DFT results

| Crystal | Symmetry | Case | Functional | Remark | Result | observed |
|---|---|---|---|---|---|---|
| NbRu2 | I4/mmm | - | PBE | - | density of states within about 0.2 eV of the Fermi energy 0.936 states/eV per atom; mean Fermi velocity ⟨v$_{F}$⟩ 3.962 10⁵ m/s | - |
| IrRu | #187 | at the lattice parameters of LiIr | SCAN | - | density of states within about 0.2 eV of the Fermi energy 0.815 states/eV per atom | - |
| In$_{2}$SnNi$_{3}$ | #187 | - | optB86b-vdW | - | density of states within about 0.2 eV of the Fermi energy 0.524 states/eV per atom | - |
| kotulskite (PdTe) | - | (0001) biaxial strain, ε = +1.5% | RPBE+SOC | - | density of states within about 0.2 eV of the Fermi energy 0.522 states/eV per atom; mean Fermi velocity ⟨v$_{F}$⟩ 5.480 10⁵ m/s | - |
| CdCNi$_{3}$ | #221 | at the lattice parameters of MgCNi$_{3}$ | PBE | - | density of states within about 0.2 eV of the Fermi energy 0.800 states/eV per atom; maximum site-projected spin moment 0.000 μ_B | - |
| Hf$_{2}$CN | #166 | - | PBE | - | density of states within about 0.2 eV of the Fermi energy 0.222 states/eV per atom; mean Fermi velocity ⟨v$_{F}$⟩ 9.170 10⁵ m/s | - |
| NiCoSi | #216 | at the lattice parameters of PtNiSi | r²SCAN | - | density of states within about 0.2 eV of the Fermi energy 1.058 states/eV per atom; mean Fermi velocity ⟨v$_{F}$⟩ 3.126 10⁵ m/s; spin polarisation of the electronic states near the Fermi level -59.14 %; maximum site-projected spin moment 1.929 μ_B | - |
| WMoCuAl5 intermetallic | P4/mmm | - | PBEsol | - | density of states within about 0.2 eV of the Fermi energy 0.117 states/eV per atom; Hill-averaged shear modulus G$_{H}$ 109.4 GPa; polycrystalline Young's modulus (Hill) 267.2 GPa; stiffness matrix element C11 266.7 GPa; stiffness matrix element C12 145.5 GPa; stiffness matrix element C13 74.03 GPa | - |
| Al$_{2}$Co | #139 | (001) slab, 16.6 Å thick | WC | - | density of states within about 0.2 eV of the Fermi energy 0.683 states/eV per atom | - |
| rocksalt ScS | #225 | - | LDA | - | density of states within about 0.2 eV of the Fermi energy 0.511 states/eV per atom; mean Fermi velocity ⟨v$_{F}$⟩ 7.424 10⁵ m/s | - |
| Al$_{2}$Li$_{3}$ | #166 | at the lattice parameters of Li$_{3}$In$_{2}$ | revPBE | - | density of states within about 0.2 eV of the Fermi energy 0.220 states/eV per atom | - |
| VTi$_{2}$CN$_{2}$ | #156 | - | PBE | - | density of states within about 0.2 eV of the Fermi energy 0.460 states/eV per atom | - |
| cubic antiperovskite AlLa$_{3}$N | - | - | r²SCAN | - | density of states within about 0.2 eV of the Fermi energy 0.439 states/eV per atom | - |
| VTa$_{3}$C$_{4}$ | #65 | at the lattice parameters of Ta$_{3}$NbC$_{4}$ | PBEsol | - | density of states within about 0.2 eV of the Fermi energy 0.389 states/eV per atom | - |
| AlB2-type ZrB$_{2}$ | #191 | - | SCAN | - | density of states within about 0.2 eV of the Fermi energy 0.100 states/eV per atom | - |
| TaVC2 | P-6m2 | - | PBE | - | density of states within about 0.2 eV of the Fermi energy 0.955 states/eV per atom; mean Fermi velocity ⟨v$_{F}$⟩ 2.760 10⁵ m/s | - |
| cubic LaH$_{2}$ | - | (001) biaxial strain, ε = -1.5% | PBE | - | density of states within about 0.2 eV of the Fermi energy 0.320 states/eV per atom; mean Fermi velocity ⟨v$_{F}$⟩ 5.061 10⁵ m/s; E(ε) − E(0) 1.882 meV per atom; average in-plane stress (tensile positive) -1.311 GPa; Drude ħω_p (rms average over x, y and z) 3.950 eV; ħω_p,ab 4.009 eV | LaH2 (Fm-3m): plasma energy 3.88 eV (film, ellipsometry) |
| Mo$_{3}$TaN$_{4}$ | #187 | - | r2SCAN+SOC | - | density of states within about 0.2 eV of the Fermi energy 0.321 states/eV per atom | - |
| fcc Ca | - | - | LDA | - | density of states within about 0.2 eV of the Fermi energy 1.204 states/eV per atom; mean Fermi velocity ⟨v$_{F}$⟩ 3.362 10⁵ m/s; Drude ħω_p (rms average over x, y and z) 3.581 eV; bulk resistivity × MFP, directional mean 12.19 10⁻¹⁶ Ω m² | - |
| Sn$_{2}$Ni$_{3}$O$_{2}$ | #166 | - | PBEsol | - | density of states within about 0.2 eV of the Fermi energy 0.436 states/eV per atom | - |
| Cu3Au-type Ir$_{3}$Nb | - | at the lattice parameters of HfIr$_{3}$ | r2SCAN+rVV10 | - | density of states within about 0.2 eV of the Fermi energy 0.358 states/eV per atom; mean Fermi velocity ⟨v$_{F}$⟩ 6.281 10⁵ m/s | - |
| hcp Re | - | - | LDA | - | density of states within about 0.2 eV of the Fermi energy 0.840 states/eV per atom; mean Fermi velocity ⟨v$_{F}$⟩ 5.694 10⁵ m/s; Drude ħω_p (rms average over x, y and z) 7.945 eV; ħω_p,ab 7.323 eV; unscreened plasma frequency along c 9.061 eV; bulk resistivity × MFP, directional mean 5.658 10⁻¹⁶ Ω m² | - |
| ordered Ta$_{0.5}$Nb$_{0.5}$ | #129 | - | PBE | - | density of states within about 0.2 eV of the Fermi energy 1.319 states/eV per atom; mean Fermi velocity ⟨v$_{F}$⟩ 5.227 10⁵ m/s | - |
| rocksalt ZrC | - | (001) biaxial strain, ε = +3% | r²SCAN | - | density of states within about 0.2 eV of the Fermi energy 0.131 states/eV per atom; Drude ħω_p (rms average over x, y and z) 3.212 eV; ħω_p,ab 3.228 eV; unscreened plasma frequency along c 3.182 eV; bulk resistivity × MFP, directional mean 33.26 10⁻¹⁶ Ω m²; ρλ perpendicular to the c-axis 32.78 10⁻¹⁶ Ω m² | - |
| Ba | Im-3m | at 3 GPa | r²SCAN | doubtful | density of states within about 0.2 eV of the Fermi energy 1.097 states/eV per atom | - |
| Al$_{3}$Au | #194 | - | PBE | - | density of states within about 0.2 eV of the Fermi energy 0.447 states/eV per atom | - |
| WVTaC$_{2}$ | #160 | at the lattice parameters of HfVWC$_{2}$ | r²SCAN | - | density of states within about 0.2 eV of the Fermi energy 0.650 states/eV per atom; Drude ħω_p (rms average over x, y and z) 5.659 eV; ħω_p,ab 5.318 eV; unscreened plasma frequency along c 6.284 eV; bulk resistivity × MFP, directional mean 7.771 10⁻¹⁶ Ω m²; ρλ perpendicular to the c-axis 8.360 10⁻¹⁶ Ω m² | - |
| CoCuAl3 | P3m1 | - | PW91 | - | density of states within about 0.2 eV of the Fermi energy 0.275 states/eV per atom | - |
| Ru2MoNi | P-6m2 | - | SCAN | - | density of states within about 0.2 eV of the Fermi energy 1.211 states/eV per atom; mean Fermi velocity ⟨v$_{F}$⟩ 3.310 10⁵ m/s | - |
| GaRhRuNb | #99 | - | PBE | - | density of states within about 0.2 eV of the Fermi energy 0.709 states/eV per atom; mean Fermi velocity ⟨v$_{F}$⟩ 3.727 10⁵ m/s | - |
| rock-salt ScBi | Fm-3m | - | LDA | - | density of states within about 0.2 eV of the Fermi energy 0.197 states/eV per atom; mean Fermi velocity ⟨v$_{F}$⟩ 6.520 10⁵ m/s | - |
| rock-salt ScSb | Fm-3m | - | LDA | - | density of states within about 0.2 eV of the Fermi energy 0.185 states/eV per atom; mean Fermi velocity ⟨v$_{F}$⟩ 6.789 10⁵ m/s; Drude ħω_p (rms average over x, y and z) 2.998 eV; bulk resistivity × MFP, directional mean 37.68 10⁻¹⁶ Ω m² | - |